DFT results

lithium iron(III) pyrophosphate (LiFeP2O7) [#5] | r2SCAN+U | bulk elastic modulus: 128 GPa
Y2AsTe [#194] | r2SCAN+rVV10 | bulk elastic modulus: 76 GPa
Mg6NiBi2 [#189] | r²SCAN | bulk elastic modulus: 46 GPa
AgAuIn4 [#164], SL with (m, n) = (2, 2) | HSE | bulk elastic modulus: 52 GPa
Zr2TaMn [#99] | r²SCAN | bulk elastic modulus: 134 GPa
Zr3Pd4Bi4 [#6] | r²SCAN | bulk elastic modulus: 87 GPa
CsIBr [#8] | r²SCAN | bulk elastic modulus: 8 GPa
orthorhombic lanthanum gallate | rVV10 | bulk elastic modulus: 154 GPa; vs experiment: bulk modulus = 165 GPa (second-order Birch-Murnaghan fit to published V-P data)
C8H18N3S3V [#4] | r2SCAN+rVV10 | bulk elastic modulus: 13 GPa
Sc5Zr2 [#15] | r²SCAN | bulk elastic modulus: 66 GPa
Rh2BeSi [#225] | r²SCAN | bulk elastic modulus: 255 GPa
LuPd4 [#87] | GGA-PBEsol | bulk elastic modulus: 160 GPa
CaCoNiAs2 [#119] | r²SCAN | bulk elastic modulus: 87 GPa
TaCoIr [#194] | r²SCAN | bulk elastic modulus: 275 GPa
TiPtCu2 [#139] | GGA-PBEsol | bulk elastic modulus: 196 GPa
CaMg2Al [#63] | r²SCAN | bulk elastic modulus: 38 GPa
Cu2FeGa [#123] | r²SCAN | bulk elastic modulus: 145 GPa
V2MnRh3 [Cmmm] | r²SCAN | bulk elastic modulus: 203 GPa
ScCo2RuC [P4/mmm] | r²SCAN | bulk elastic modulus: 204 GPa
Co2NiPt2 [#160] | EAM (force field) (remark: doubtful: the cell is unstable against strain in DFT) | bulk elastic modulus: 244 GPa
cubic perovskite LAO | r²SCAN | bulk elastic modulus: 212 GPa; vs experiment: LaAlO3 (R-3c): bulk modulus = 190 GPa
Tl2TiO3 [Pnma] | r²SCAN | bulk elastic modulus: 26 GPa
Ga5As4Sb [#44] | GGA-PBEsol | bulk elastic modulus: 64 GPa
PdTi6S12 [C2/m] | r²SCAN | bulk elastic modulus: 52 GPa